Experimental results

| compound | volume of the unit cell, experimental |
|---|---|
| BaNaNdGe3O9 (P212121, Z = 4, diffraction) | 885.9 Å³, or 14.76 Å³ per atom |
| BaMg2Si2O7 (C2/c, 96 atoms per cell, diffraction) | 1266 Å³, or 13.19 Å³ per atom |
| Y7Rh3 (Th7Fe3 type, P63mc, 20 atoms per cell) | 512.2 Å³, or 25.61 Å³ per atom |
| AuSb2 (pyrite type, Pa-3, 12 atoms per cell) | 293.7 Å³, or 24.47 Å³ per atom |
| UO (NaCl type, Fm-3m, 8 atoms per cell, 298 K) | 119.1 Å³, or 14.89 Å³ per atom |
| KMnF3 (Pm-3m, Z = 1, 240 K, diffraction) | 73.4 Å³, or 14.68 Å³ per atom |
| NdTa7O19 (P-6c2, Z = 2, powder XRD) | 669.2 Å³, or 12.39 Å³ per atom |
| BaGa2 (AlB2 type, P6/mmm, 3 atoms per cell) | 86.14 Å³, or 28.71 Å³ per atom |
| TiFe2Al (Fm-3m, 16 atoms per cell) | 203.2 Å³, or 12.70 Å³ per atom |